Calculated properties

HfCo<sub>2</sub>Ga in Fm-3m, #225, -3% uniaxial strain parallel to [111] by r2SCAN → unit-cell edge length a 5.960 Å, crystal density 11.50 g/cm3, nearest-neighbor distance averaged over all atoms 2.506 Å, minimum first-shell coordination distance d<sub>min</sub> of Co 2.498 Å, maximum first-shell Co–neighbour separation r<sub>max</sub> 2.608 Å, average Poisson strain 0.788 %; vs expt.: unstrained HfCo2Ga (L2_1, Fm-3m): a = 6.032 Å
SrAg<sub>2</sub>GaSn in C2, #5 by r2SCAN → unit-cell edge length a 6.371 Å, b lattice parameter 11.61 Å, c-axis lattice parameter 4.411 Å, crystal density 6.938 g/cm3, nearest-neighbor distance averaged over all atoms 2.798 Å, Sn–neighbour distance averaged over the 8 closest atoms 2.986 Å
Ba<sub>2</sub>SrGa in P4/mmm, #123, Rb dopant on a Ba site (Rb<sub>Ba</sub>), on 1 of 16 sublattice sites by r2SCAN → unit-cell edge length a 4.201 Å, c-axis lattice parameter 10.72 Å, average distance from the dopant site to its 13 nearest neighbors 4.106 Å, ΔV<sub>atom</sub>/V<sub>atom</sub> 0.738 %
CsCl-type IrAl by AM05 → unit-cell edge length a 2.985 Å; vs expt.: a = 2.983 Å (powder)